Calculations on CrB-type CaSi (space group Cmcm) (at p = 8 GPa) with DFT (PBEsol) yield an a of 4.282 Å, a unit cell dimension b of 10.26 Å, a lattice constant c of 3.746 Å, a mass density of 2.751 g/cc, a ⟨dNN⟩ of 2.652 Å and a minimum first-shell coordination distance d_min of Ca of 2.936 Å. Experimentally, CaSi (Cmcm) has a = 4.59, b = 10.795, c = 3.91 Å (diffraction, on the paper's own axes). Experimentally, CaSi (Cmcm) at ambient pressure has a density of 2.386 g/cm³ (X-ray).